δ-TiH2 (Fm-3m): calculated and measured properties

### Density
| source | value | notes |
|---|---|---|
| DFT (PBEsol) | 3.954 g/cm³ | calculated |
| DFT (PBE) | 3.831 g/cm³ | calculated |
| DFT (r2SCAN) | 3.877 g/cm³ | calculated |
| experiment | 3.75 g/cm³ | fcc |
| experiment | 3.752 g/cm³ | fcc |
| experiment | 3.738 g/cm³ | fcc, X-ray density |

### Volume
| source | value | notes |
|---|---|---|
| SCAN | 7.06 Å³/atom | calculated |
| BEEF-vdW | 7.23 Å³/atom | calculated |
| PET-OMat (a learned potential that was trained on PBE), at its own relaxed structure and not DFT's | 7.24 Å³/atom | calculated |
| PET-MAD-S 1.6 (machine-learned potential) | 7.222 Å³/atom | calculated |
| rVV10 | 7.32 Å³/atom | calculated |
| LAK | 7.318 Å³/atom | calculated |
| hybrid DFT (HSE06) | 7 Å³/atom | calculated |
| DFT (PBE) | 7.208 Å³/atom | calculated |
| AM05 | 6.97 Å³/atom | calculated |
| DFT (r2SCAN) | 7.13 Å³/atom | calculated |
| TPSS | 7.122 Å³/atom | calculated |
| PBE0 | 6.99 Å³/atom | calculated |
| DFT-LDA | 6.824 Å³/atom | calculated |
| SevenNet-0 (machine-learned potential) | 7.212 Å³/atom | calculated |
| experiment | 7.42 Å³/atom | diffraction |

### Lattice constant a
| source | value | notes |
|---|---|---|
| DFT-LDA | 4.341 Å | calculated |
| vdW-DF3-opt2 | 4.398 Å | calculated |
| hybrid DFT (HSE06) | 4.38 Å | calculated |
| revTPSS | 4.405 Å | calculated |
| DFT (PBE) | 4.422 Å | calculated |
| rev-vdW-DF2 | 4.404 Å | calculated |
| DFT (r2SCAN) | 4.409 Å | calculated |
| MS2 | 4.399 Å | calculated |
| vdW-DF-cx | 4.388 Å | calculated |
| BLYP | 4.473 Å | calculated |
| PBE0 | 4.378 Å | calculated |
| DFT (PBEsol) | 4.376 Å | calculated |
| B3LYP | 4.424 Å | calculated |
| HSE06+D3 | 4.306 Å | calculated |
| experiment | 4.44 Å | fcc, made by self-propagating combustion synthesis, X-ray diffraction |
| experiment | 4.458 Å | fcc, X-ray diffraction |
| experiment | 4.453 Å | powder, 295 K, X-ray diffraction |

### Resistivity at 300 K
| source | value | notes |
|---|---|---|
| DFT (PBEsol) | 67.86 μΩ cm | calculated |
| experiment | 71 μΩ cm | polycrystal, 298 K, AC impedance at 10 Hz |

### Band gap
| source | value | notes |
|---|---|---|
| DFT (PBE) | 0.00 eV | calculated |
| RPBE | 0.00 eV | calculated |
| r²SCAN+rVV10 | 0.00 eV | calculated |
| WC | 0.00 eV | calculated |
| LDA (VWN) | 0.00 eV | calculated |
| rSCAN | 0.00 eV | calculated |
| BLYP | 0.00 eV | calculated |
| DFT-LDA | 0.00 eV | calculated |
| DFT (r2SCAN) | 0.00 eV | calculated |
| TPSS | 0.00 eV | calculated |
| revPBE | 0.00 eV | calculated |
| MS2 | 0.00 eV | calculated |
| hybrid DFT (HSE06) | 0.00 eV | calculated |
| DFT (PBEsol) | 0.00 eV | calculated |
| experiment | 0 eV | metallic, no gap |

### Formation energy
| source | value | notes |
|---|---|---|
| DFT (PBEsol) | -0.593 eV/atom | calculated |
| vdW-DF3-opt2 | -0.542 eV/atom | calculated |
| vdW-DF-cx | -0.532 eV/atom | calculated |
| DFT-LDA | -0.696 eV/atom | calculated |
| r²SCAN+rVV10 | -0.565 eV/atom | calculated |
| MS2 | -0.573 eV/atom | calculated |
| DFT (PBE) | -0.492 eV/atom | calculated |
| DFT (r2SCAN) | -0.541 eV/atom | calculated |
| MACE-MPA-0 (a learned potential that was trained on PBE), at its own relaxed structure and not DFT's | -0.486 eV/atom | calculated |
| hybrid DFT (HSE06) | -0.527 eV/atom | calculated |
| r²SCAN+D4 | -0.588 eV/atom | calculated |
| SevenNet-l3i5 (machine-learned potential) | -0.489 eV/atom | calculated |
| PET-OMat (a learned potential that was trained on PBE), at its own relaxed structure and not DFT's | -0.48 eV/atom | calculated |
| revPBE | -0.404 eV/atom | calculated |
| experiment | -144.4 kJ/mol, or -0.4987 eV/atom | formation enthalpy, powder, experimental value quoted from a compilation |
| experiment | -140 kJ/mol, or -0.483 eV per atom | formation enthalpy |